First-principles data

1. MgSc2Ga in Fm-3m: HSE06 mean atomic volume 20.2 A^3/atom
2. trigonal Nb2WRuC4 in P3m1: LDA mean atomic volume 10.5 A^3/atom
3. Hf3NbRu4 in Pmmm: r2SCAN mean atomic volume 16.6 A^3/atom
4. tetragonal Ca2Ru7B8 in P4_2/m: r2SCAN mean atomic volume 12.1 A^3/atom
5. orthorhombic TlIn2SnBr5 in Cmc2_1: r2SCAN+rVV10 mean atomic volume 36.2 A^3/atom
6. trigonal Ba3Mg2Cu2As4 in P-3m1: r2SCAN mean atomic volume 25.9 A^3/atom
7. trigonal K3PrSb2O6 in P-3m1: r2SCAN mean atomic volume 19.8 A^3/atom
8. rhombohedral Bi2AsTe in R-3m: r2SCAN+rVV10 mean atomic volume 29.6 A^3/atom
9. rhombohedral ZrSn5N8 in R-3m: PBEsol mean atomic volume 13.2 A^3/atom
10. CoRu2O6 in Cmmm: r2SCAN+U mean atomic volume 10.4 A^3/atom
11. Mg4BeSi10O25 in Ccc2: r2SCAN mean atomic volume 13.8 A^3/atom
12. tetragonal VTa in P4/nmm: HSE06 mean atomic volume 15.7 A^3/atom
13. cubic Rh2Si in Fm-3m: r2SCAN mean atomic volume 14.4 A^3/atom
14. orthorhombic ScMoO4 in Pbcn: r2SCAN+U mean atomic volume 11.5 A^3/atom
15. CaCuGa2 in R-3m: r2SCAN mean atomic volume 19.9 A^3/atom
16. trigonal Mo2ZrCN2 in P3m1: PET-MAD-S 1.6 (machine-learned potential) mean atomic volume 11.0 A^3/atom
17. CsNa4Ag3F12 in Im-3: r2SCAN mean atomic volume 14.5 A^3/atom
18. Tl3SbO7 in Cmcm: r2SCAN mean atomic volume 13.3 A^3/atom
19. rhombohedral SnTe (stannous telluride) in R-3m: rVV10 mean atomic volume 35.1 A^3/atom; vs observed: SnTe (Fm-3m): volume = 31.11 Å³/atom (diffraction)
20. triclinic MgNi2Fe3Sb(PO4)6 in P1: r2SCAN+U mean atomic volume 12.1 A^3/atom
21. monoclinic HgBr3 in C2: r2SCAN (remark: doubtful: it relaxed to a cell whose proportions differ from the given one's by over 8%) mean atomic volume 35.0 A^3/atom
22. rhombohedral Ag2GeTeO6 in R3: r2SCAN mean atomic volume 12.9 A^3/atom
23. Fe6IrGe in R-3m: r2SCAN mean atomic volume 12.5 A^3/atom
24. Sn4GePb3 in Pmm2: r2SCAN mean atomic volume 36.0 A^3/atom
25. monoclinic CoRhO4 in P2/m: vdW-DF2 (remark: doubtful) mean atomic volume 11.7 A^3/atom
26. cubic Pd2CuAs in Fm-3m: r2SCAN mean atomic volume 14.4 A^3/atom
27. orthorhombic FeCo3Ni4 in Immm: r2SCAN mean atomic volume 10.8 A^3/atom
28. cubic Fr2MnBr6 in Fm-3m: r2SCAN+U+rVV10 mean atomic volume 34.1 A^3/atom
29. rhombohedral ScBiSeTe2 in R-3m: rev-vdW-DF2 mean atomic volume 30.1 A^3/atom
30. trigonal Cs3AcAs2O6 in P-3m1: r2SCAN mean atomic volume 22.7 A^3/atom
31. Ta6Fe7 in R-3m: r2SCAN mean atomic volume 14.3 A^3/atom
32. magnesium titanium trioxide perovskite in Pnma: rigid-ion Morse (force field) mean atomic volume 10.1 A^3/atom; vs observed: MgTiO3 (R-3): volume = 10.25 Å³/atom (diffraction)